Calculated properties

alpha-iron oxyhydroxide; r²SCAN+U+rVV10; ρ_calc 4.28 g/cc; signed distance to the hull of all other phases (positive above) -16 meV per atom [experiment: density 4.3 g/cm³ (goethite (α))]
CdO6Sr5 (space group Pmmm); PBE+D3 (remark: doubtful); hole conductivity effective mass (directional harmonic mean) 1.299 mₑ
antifluorite magnesium germanide (space group Fm-3m); DFT (PBE) (remark: without LO-TO splitting); highest-frequency Γ mode without LO–TO splitting 249 1/cm
Cu2Si2Y (space group I4/mmm); DFT (r2SCAN); electron-phonon resistivity at 300 K 9.7 μΩ·cm
CsCl-type InLa, (100)-oriented surface; DFT (r2SCAN); E_surf 1.11 J/m2
LaIr3 (space group R-3m); DFT (PBE); ΔE_f -0.52 eV per atom
CdPb3 (space group Pm-3m); MACE-MPA-0 (machine-learned potential); ΔE_f 0.03 eV per atom
Cs2PbTl2 (space group I4/m); DFT (PBE); magnetic moment per atom 0.00 μB per atom
Ag2Fe2TeSe3 (space group C2); DFT (r2SCAN); ρ_calc 5.68 g/cc; atomisation energy per atom 3.37 eV per atom
lithium fluoride (space group Fm-3m), +1% uniaxial deformation along [001]; DFT (PBEsol) (remark: without LO-TO splitting); highest-frequency Γ mode without LO–TO splitting 311 1/cm [experiment: unstrained LiF (Fm-3m): highest zone-centre phonon 305.2 cm⁻¹]
IrKO8P2 (space group C2/m); DFT (r2SCAN); ρ_calc 4.22 g/cc; signed distance to the hull of all other phases (positive above) 8 meV per atom; atomisation energy per atom 5.01 eV per atom
Cu3Au-type Ir3Pa; DFT (r2SCAN); volume per atom 16.8 Å³/atom [experiment: volume 16.57 Å³/atom (diffraction)]